First-principles data

Formula & Symmetry & System & experiment & Theory & Remark & Highest-frequency Γ mode without LO–TO splitting [cm⁻¹] \\
\hline
AgBiBr$_{6}$Cs$_{2}$ double perovskite & - & at p = 4 GPa & AgBiBr6Cs2 (Fm-3m) at ambient pressure: highest zone-centre phonon 177.3 cm⁻¹ (single crystal, multi-wavelength Raman spectroscopy) & GGA-PBEsol & without LO-TO splitting & 214 \\
AsB$_{5}$P$_{3}$Sb & R3m & - & - & GGA-PBEsol & without LO-TO splitting & 782 \\
CaCu5-type Pt$_{5}$Sr & - & ε$_{biax}$ = -1.2% in the (10$\bar{1}$0) plane & - & CHGNet 0.3.0 (machine-learned potential) & without LO-TO splitting & 182 \\
Ti2MoRu & P4/mmm & - & - & HSE03+SOC & without LO-TO splitting & 339 \\
Mg$_{2}$SnTe$_{4}$ & I$\bar{4}$2m & - & - & GGA-PBEsol & without LO-TO splitting & 260 \\
BaZn & Pm$\bar{3}$m & - & - & PBEsol+SOC & without LO-TO splitting & 104 \\
GaB3Sb2As2 & Cm & +2% uniaxial strain along [010] & - & GGA-PBEsol & without LO-TO splitting & 622 \\
FeLi$_{3}$O$_{12}$V$_{4}$ & C2 & - & - & r²SCAN+U & without LO-TO splitting & 905 \\
Mg$_{3}$N$_{3}$Nb & Cmcm & - & - & PET-OMat-S (machine-learned potential) & without LO-TO splitting & 802 \\
CaNiGe2O6 & C2/c & - & - & r²SCAN+U & without LO-TO splitting & 842 \\
InNZr$_{3}$ & Pm$\bar{3}$m & - & - & rVV10 & without LO-TO splitting & 481 \\
BiO$_{2}$ & P4$_{2}$/mnm & - & - & r2SCAN meta-GGA & has imaginary modes; without LO-TO splitting & 449 \\
Mg4GeSe5 & I4/m & - & - & HSEsol & doubtful: the cell's symmetry or starting geometry may have kept it from a lower structure; without LO-TO splitting & 241 \\
Mg8SeSTe6 & Pm & -2% uniaxial strain along [010] & - & PET-MAD-S 1.6+D3(BJ) (machine-learned potential) & without LO-TO splitting & 331 \\
B2 CoFe & Pm$\bar{3}$m & ε$_{biax}$ = +2.4% in the (110) plane & - & r2SCAN meta-GGA & without LO-TO splitting & 280 \\
Ag$_{3}$Zr$_{2}$ & P4/nmm & ε$_{biax}$ = -2% in the (100) plane & - & PET-MAD-S 1.6 (machine-learned potential) & without LO-TO splitting & 206 \\